Calculated properties

Task: estimate the r²SCAN+rVV10 result for C$_{22}$H$_{22}$MnN$_8$O$_6$S$_2$ (P-1).
Answer: number of 3d electrons per manganese atom in filled states 5.2, centre of gravity of the occupied Mn 3d states with respect to the top of the valence band -2.11 eV, number of 2p electrons per carbon atom in filled states 2.6, centre of gravity of the occupied C 2p states with respect to the top of the valence band -6.28 eV, number of 2p electrons per oxygen atom in filled states 4.8 and centre of gravity of the occupied O 2p states with respect to the top of the valence band -5.22 eV

Q: What does DFT (r2SCAN) give for SrZn2Si2 (I4/mmm)?
A: The ω$_p$ is 4.09 eV, the rms electron group velocity at E$_F$ is 9.11 ×10⁵ m/s, the interconnect figure of merit ρλ is 27.6 ×10⁻¹⁶ Ω m², the minimum plasma frequency is 3.30 eV, the maximum plasma frequency is 4.43 eV and the ρλ along the most favorable axis is 24.6 ×10⁻¹⁶ Ω m².

Task: estimate the r²SCAN+rVV10 result for wurtzite CdS (P63mc).
Answer: elastic stiffness C11 85.3 GPa, elastic stiffness C12 55.2 GPa, elastic stiffness C13 47.9 GPa, elastic stiffness C33 93.8 GPa and elastic stiffness C44 13.9 GPa
Experimentally, CdS (P63mc) has a C11 of 86.5 GPa (greenockite, single crystal, 298 K), a C12 of 53.2 GPa (hexagonal, single crystal, constant electric field), a C13 of 51 GPa, a C33 of 93.79 GPa (hexagonal, single crystal) and a C44 of 14.3 GPa (wurtzite, single crystal, isothermal, static bending and torsion).

Task: estimate the r²SCAN shifted to the HSE06 gap result for KGaCr2O8 (C2/m).
Answer: static index of refraction (electronic only) 1.99, optical permittivity ε$_{opt}$ 3.97, refractive index n (λ = 589 nm) 2.07, birefringence Δn at long wavelengths 0.052, optical anisotropy Δn (589 nm) 0.053 and Abbe number V$_d$ 16

Q: What does DFT (r2SCAN) give for VNiPt2 (I4/mmm)?
A: The EFG asymmetry (V) is 0.46, the principal EFG component V$_{zz}$ at the Ni site is -3.65 ×10²¹ V/m² and the EFG asymmetry (Ni) is 0.07.

Task: estimate the DFT (PBEsol) result for Li$_2$CaSnTe$_2$Se$_2$ (Fmm2) (remark: without LO-TO splitting).
Answer: maximum zone-center phonon frequency (no LO-TO splitting) 276 cm-1

Q: What does DFT (r2SCAN) give for Ba4SrRu3O12 (P63mc)?
A: The T$_{Curie}$ is 174 K, the magnetic transition temperature from mean-field theory (MFT) is 403 K, the Weiss temperature is -133 K, the spin-wave bandwidth is 161 meV, the spin-wave stiffness is 501 meV Å² and the A$_{ex}$ is 1.4 pJ/m.

Task: estimate the r²SCAN+rVV10 result for C8H9BrO2 (Pnma).
Answer: E$_{form}$ -0.20 eV atom⁻¹

Q: What does DFT (PBEsol) give for Ba$_2$CuAuO$_4$ (P4/mmm) (-1% biaxial strain in the (100) plane)?
A: The c-axis length is 9.034 angstrom, the density ρ is 7.652 g cm⁻³, the average distance from each atom to its closest neighbor is 2.123 angstrom, the minimum first-shell distance around Cu is 1.881 angstrom, the maximum first-shell Cu–neighbour separation r$_{max}$ is 1.913 angstrom and the out-of-plane strain normal to (100) is 0.666 %.

Q: What does DFT (r2SCAN) give for Pd$_2$SbO$_6$ (P4$_2$/mnm)?
A: The λ$_{dip}$ (reflectance) is 620 nm and the reflectivity at the dip is 19 %.

Task: estimate the HSE06 with spin–orbit coupling result for an In$_x$Ga$_{1-x}$P (x = 0.5625)/GaP$_{1-x}$Sb$_x$ (x = 0.4375) heterostructure grown on GaAs(001).
Answer: conduction band offset ΔE$_c$ (positive if lower in In$_{0.5625}$Ga$_{0.4375}$P) 0.255 eV, valence band offset ΔE$_v$ (positive if lower in GaP$_{0.5625}$Sb$_{0.4375}$) -0.746 eV, computed band gap of In$_{0.5625}$Ga$_{0.4375}$P 1.835 eV and computed band gap of GaP$_{0.5625}$Sb$_{0.4375}$ 1.343 eV

Task: estimate the r²SCAN+rVV10 result for a film of CaSnO$_3$(001) [Pnma] on GaAs(110) [F-43m].
Answer: ideal work of separation (W$_{sep}$) 1.36 J/m^2, smallest cross-interface atomic separation 1.96 angstrom and interfacial dipole shift -1.27 eV

Task: estimate the hybrid DFT (HSE06) result for Co3PtN (Pm-3m) (+2% biaxial strain in the (001) plane, other dimensions held).
Answer: net magnetization 1.24 μ_B/atom

Task: estimate the rev-vdW-DF2 result for Cd2ZnTe3 (Cc).
Answer: volume per atom 32.9 Å^3/atom

Q: What does GW (G0W0@r²SCAN) give for BaMgO2 (P3121)?
A: The computed E$_g$^dir is 5.56 eV, the QP renormalization factor Z$_{VBM}$ is 0.76, the CBM quasiparticle weight Z is 0.84, the computed band gap with SOC is 5.45 eV and the computed SOC-corrected minimum direct gap is 5.55 eV.

Task: estimate the hybrid DFT (HSE06) result for Mo$_3$Zn$_3$N (Fd-3m) (remark: without scattering by electrons; metallic, and in good metals electrons carry most of the heat; the lattice part leaves out scattering by electrons, so may be too high).
Answer: BTE-calculated a-axis lattice thermal conductivity κ$_L$ at T = 300 K at the HSE06 level 10.04 W/mK, κ$_{ph}$,b (300 K, HSE06 BTE) 10.04 W/mK, κ$_L$ along c at 300 K (HSE06, phonon BTE) 10.04 W/mK, average lattice thermal conductivity without isotope scattering at 300 K from the Boltzmann transport equation using HSE06 11.09 W/mK and largest eigenvalue of the κ$_l$ tensor at 300 K (HSE06 + BTE) 10.04 W/mK